Compound & Space group & System & Theory & Remark & Volume [Å³ per atom] & measured \\
\hline
Sc4In2O9 & P-3c1 & - & HSE06 & - & 12 & - \\
wurtzite magnesium monosulfide & - & - & PET-OMAD-S (machine-learned potential) & - & 23 & MgS (Fm-3m): volume 17.61 Å³/atom (diffraction) \\
LiCdInSe$_3$ & Cm & +3% biaxial strain parallel to (010) & r²SCAN & - & 28 & - \\
(C$_4$H$_6$O$_2$N$_2$)(C$_4$H$_4$O$_4$) & P$\bar{1}$ & - & r2SCAN+rVV10 & - & 9 & volume 9.12 Å³/atom (90 K, diffraction) \\
carbon dioxide & P4$_2$/mnm & - & r2SCAN+D4 & - & 14 & CO2 (Pa-3): volume 14.82 Å³/atom (150 K, diffraction) \\
MgAgP & P$\bar{4}$3m & - & r²SCAN & - & 18 & - \\
SbSiSe$_4$ & P$\bar{1}$ & NM calculation & r2SCAN+rVV10 & - & 30 & - \\
AsOF & Pna21 & +2% uniaxial strain along [001] & rVV10 & doubtful: it relaxed to a cell whose proportions differ from the given one's by over 8% & 17 & - \\
ZnMoO4 & C2/c & - & HISS & - & 11 & ZnMoO4 (P-1): volume 14.27 Å³/atom (diffraction) \\
SrGeSe$_3$ & P2$_1$/c & - & r2SCAN+rVV10 & - & 27 & - \\
Sc$_6$NiSi$_2$ & P$\bar{6}$2m & - & r²SCAN & - & 20 & - \\
AuHg4 & I4/m & - & r2SCAN+SOC & - & 24 & - \\
TiSeS & Imma & - & r²SCAN & - & 21 & - \\
HfPdNiZn & F$\bar{4}$3m & - & PBEsol & - & 15 & - \\
WMoO4 & Amm2 & - & r2SCAN+rVV10 & - & 11 & - \\
AgSb & Cmcm & - & r2SCAN+rVV10 & - & 22 & - \\